DFT results

Crystal	Symmetry	Case	Functional	Remark	E_form [eV atom⁻¹]	measured
monoclinic Br6 Ta2 Zn1	C2/m, No. 12	-	LDA	doubtful: it includes the strain energy of another functional's geometry	-1.00	-
NiCuSi2	P-4m2	-	r2SCAN	-	-0.20	-
tetragonal bismuth oxyselenide	I4/mmm, No. 139	-	MS0	-	-0.93	formation enthalpy = -437.7 kJ/mol (298 K, temperature dependence of measured decomposition pressure)
monoclinic C13H15N3O3	Cc, No. 9	-	r2SCAN+rVV10	-	-0.28	-
trigonal Cd4 Mg1 Se6 Zn1	P3m1, No. 156	-	LDA	doubtful: it includes the strain energy of another functional's geometry	-0.65	-
monoclinic Br4 Ca1 Ge1	C2/m, No. 12	-	r2SCAN+rVV10	-	-1.42	-
tetragonal Ge2 O8 Ti1 Zr1	I-4m2, No. 119	1 + 1 superlattice	PBEsol	-	-2.47	-
tetragonal In1 La2 Ni2	P4/mbm, No. 127	-	r2SCAN+rVV10	-	-0.43	-
AlB2-type tantalum diboride	-	-	rVV10	-	-0.57	formation enthalpy = -50 kcal/mol, or -0.723 eV/atom (298 K)
triclinic C20H10Br8O4	P-1, No. 2	-	r2SCAN+D3(BJ)	doubtful: it includes the strain energy of another functional's geometry	-0.18	-
orthorhombic Mn2 O8 Sr3 Y1	Amm2, No. 38	-	r2SCAN+U	-	-2.89	-
tetragonal Cu1 In3 Lu1	I4mm, No. 107	-	HSE06	doubtful: it includes the strain energy of another functional's geometry	-0.23	-
hexagonal Re1 Sc3 Te2 Y3	P-62m, No. 189	-	r2SCAN	-	-0.79	-
NiPt2Au	P4/mmm	-	r2SCAN	-	-0.05	-
NaSr2LaTe4	P2/m	-	HSE06	-	-1.76	-
SrPd2Al3	P6/mmm	-	HSE06	-	-0.78	-